{"formula": "Co₄Ni₂Pd₃", "sg": "C2/m, No. 12", "xc": "r²SCAN", "mean atomic volume [A^3/atom]": 12.3}
{"formula": "CuScSe₂", "sg": "Pnma, No. 62", "xc": "r2SCAN+rVV10", "mean atomic volume [A^3/atom]": 20.5}
{"formula": "Ti₂Cd", "sg": "I4/mmm, No. 139", "xc": "LDA+SOC", "mean atomic volume [A^3/atom]": 16.9, "experimental value": "volume = 18.36 Å³/atom (diffraction)"}
{"formula": "Bi₃SbSeTe₅", "sg": "R3m, No. 160", "case": "ε_biax = +1% in the (0001) plane", "xc": "HSE06+D3", "mean atomic volume [A^3/atom]": 33.2}
{"formula": "Hg₃Te₂Cl₂", "sg": "I2₁3, No. 199", "xc": "HSE", "mean atomic volume [A^3/atom]": 31.4, "experimental value": "volume = 29.01 Å³/atom (diffraction)"}
{"formula": "Ta₂CoB₂", "sg": "P4/mbm, No. 127", "case": "spin-unpolarized", "xc": "r²SCAN", "mean atomic volume [A^3/atom]": 11.0}
{"formula": "W₆AgSe₈", "sg": "R-3, No. 148", "xc": "HSE", "mean atomic volume [A^3/atom]": 21.0}
{"formula": "Ni(H₂PO₄)₂·2H₂O", "sg": "P2₁/c, No. 14", "xc": "r2SCAN+U+rVV10", "mean atomic volume [A^3/atom]": 8.6}
{"formula": "PuS₂I₂", "sg": "C2/m, No. 12", "xc": "r2SCAN+rVV10", "mean atomic volume [A^3/atom]": 34.3}
{"formula": "Rh3P3ICl5", "sg": "P31m", "xc": "HSE06+D3(BJ)", "mean atomic volume [A^3/atom]": 20.2}
{"formula": "ordered Hf₀.₅Zr₀.₅Ge", "sg": "Pmc2₁, No. 26", "xc": "PET-OMAD-S (machine-learned potential)", "mean atomic volume [A^3/atom]": 18.1}
{"formula": "full-Heusler MnCo₂Al", "case": "ε_biax = +1.6% in the (001) plane", "xc": "r2SCAN-L", "mean atomic volume [A^3/atom]": 11.5}
{"formula": "HfYB₄", "sg": "Pmmm, No. 47", "xc": "mBEEF", "mean atomic volume [A^3/atom]": 10.8}
{"formula": "Ag₁₆PdSn₇Te₁₆Se₈", "sg": "Pm, No. 6", "xc": "r2SCAN+rVV10", "mean atomic volume [A^3/atom]": 30.3}
{"formula": "Ta₃MnRu₂", "sg": "Cmmm, No. 65", "xc": "r²SCAN", "mean atomic volume [A^3/atom]": 15.2}
{"formula": "LaAu₂InO₄", "sg": "P-1, No. 2", "xc": "r²SCAN", "mean atomic volume [A^3/atom]": 15.6}
{"formula": "ordered MoIn₀.₅Ga₀.₅O₃", "sg": "Pm, No. 6", "xc": "r²SCAN", "mean atomic volume [A^3/atom]": 12.9}
{"formula": "Sc₂MgZr₄", "sg": "Cmmm, No. 65", "xc": "r²SCAN", "mean atomic volume [A^3/atom]": 23.9}
{"formula": "CdAuF₅", "sg": "P-1, No. 2", "xc": "SevenNet-0 (machine-learned potential)", "mean atomic volume [A^3/atom]": 17.6}
{"formula": "Sc2ZrAgCu2Al3", "sg": "Amm2", "xc": "r²SCAN", "mean atomic volume [A^3/atom]": 17.3}
{"formula": "BaWSe₄", "sg": "I4₁/amd, No. 141", "case": "ε_biax = -2% in the (001) plane", "xc": "r²SCAN", "mean atomic volume [A^3/atom]": 35.4}
{"formula": "Sb₅B₂₄O₂N₂₂Br₆F", "sg": "P1, No. 1", "xc": "r2SCAN+rVV10", "mean atomic volume [A^3/atom]": 13.9}
{"formula": "Cu₂CrSiSe₄", "sg": "Pmn2₁, No. 31", "case": "ε_biax = +1.2% in the (100) plane", "xc": "GGA-PBEsol", "mean atomic volume [A^3/atom]": 21.2}
{"formula": "Al2TeSe4", "sg": "I4/m", "xc": "r²SCAN", "mean atomic volume [A^3/atom]": 26.9}